Task: estimate the r2SCAN meta-GGA result for LaMg9Al2 [I41/amd].
Answer: volume 23.1 Å³ per atom

Q: What does r2SCAN+rVV10 give for RuSe2 [C2/m]?
A: The volume is 20.0 Å³ per atom.
Measurements on RuSe2 (Pa-3) find a volume of 17.42 Å³/atom (diffraction).